Computed values

BaMn2O3 in Immm, No. 71, at T = 600 K by r2SCAN+U => frequency ω at which the normalized cumulative κL reaches 50% 64 cm⁻¹, frequency ω at which the normalized cumulative κL reaches 90% 281 cm⁻¹
AgI3 in R-3m, No. 166 by GFN1-xTB (tight binding) => atomic volume 38.3 Å³/atom
SrAl2Sn2 in I4/mmm, No. 139 by r2SCAN => imaginary part of the interband dielectric function at 3 eV 26, imaginary part of the interband dielectric function at 5 eV 4.3
Si0.53125Ge0.46875/Si0.9375Sn0.0625 heterostructure, strained to Si (001) by HSE06+SOC => conduction-band offset (Si0.9375Sn0.0625 minus Si0.53125Ge0.46875) -0.187 eV, valence-band offset (Si0.53125Ge0.46875 minus Si0.9375Sn0.0625) 0.233 eV, computed energy gap of Si0.53125Ge0.46875 0.799 eV, computed energy gap of Si0.9375Sn0.0625 0.846 eV
Ba2NpO2(PO4)2 in C2/m by r2SCAN => formation energy -3.04 eV/atom
CaCuScTeSe2 in Cmcm, No. 63 by r2SCAN (remark: without LO-TO splitting) => ω_max(Γ) 260 cm⁻¹
Ruddlesden-Popper Sr2ZrO4 in I4/mmm by r2SCAN => B0 129 GPa
SrZr(PO4)2 in P-1, No. 2, holes in the valence band by HSE06+SOC => thermopower at 300 K for a doping level of 1e+18 cm⁻³ 681 μV/K, thermopower at 300 K for a doping level of 1e+19 cm⁻³ 483 μV/K, thermopower at 300 K for a doping level of 1e+20 cm⁻³ 288 μV/K, thermopower at 300 K for a doping level of 1e+21 cm⁻³ 122 μV/K
SrLaCuSe2S in Cmcm, No. 63 by r2SCAN+rVV10 => electron effective mass along a 0.42 m_e, electron effective mass along the b axis 0.84 m_e, electron mass parallel to the c-axis 1.1 m_e
Rb4AsI in C2/m, No. 12 by optB88-vdW => computed band gap Eg 0.00 eV
RhAlCu2 in Pmm2, No. 25, (001) plane strained biaxially by -1% by SevenNet-0 (machine-learned potential) => atomic volume 13.3 Å³/atom
WPt4 in I4/m by LDA => formation energy -0.29 eV/atom
CdI2-type TiTe2, +0.5% [11-20] uniaxial strain by vdW-DF2 => computed band gap Eg 0.00 eV; vs experiment: unstrained TiTe2 (P-3m1): band gap 0 eV (metallic, no gap)
Ca3Mn2N4 in C2/m by r2SCAN => K/G 1.63, longitudinal sound velocity 6.82 km/s, shear wave velocity 3.96 km/s, mean acoustic wave velocity 4.40 km/s, Debye temperature 541 K, minimum phonon thermal conductivity 1.4 W/m·K
ZnTa2O6 in P42/mnm, Zn 2p core level, reference: zinc, in space group 194 by r2SCAN => binding energy EB (E_VBM = 0) 1019.50 eV, core-level ΔEb -2.30 eV, initial-state component of the XPS chemical shift -4.36 eV, core-level shift due to final-state effects 2.06 eV
Ba3Se in R-3m, No. 166 by r2SCAN+rVV10 => magnetic moment per atom 0.00 μ_B/atom